First-principles data

We ran r²SCAN on zircon (ZrSiO4) (temperature: 300) and found that its c-axis lattice thermal conductivity at 300 K from the Boltzmann transport equation with r2SCAN is 24.14 W/(m·K). Measurements on it find a thermal conductivity of 4.8 W/(m K) (zircon, along c, 298 K).
We ran r²SCAN on the (0001) surface of Zn19S18 [P3m1] and found that its surface energy per unit area is 0.6 J/m².
We ran AM05 on Cr3Si-type triniobium aluminide and found that its E_f is -0.2 eV/atom. In the lab, it shows a formation enthalpy of -77 kJ/mol (powder, 298 K, Knudsen effusion vapour pressure).
We ran r²SCAN on an isolated P solute atom in Co1 Ni3 Si8 [Pm-3m] (remark: it replaces Si; with a chemical potential of -0.21 eV for the replaced atom) and found that its solution enthalpy referenced to the pure solute element is 0.54 eV.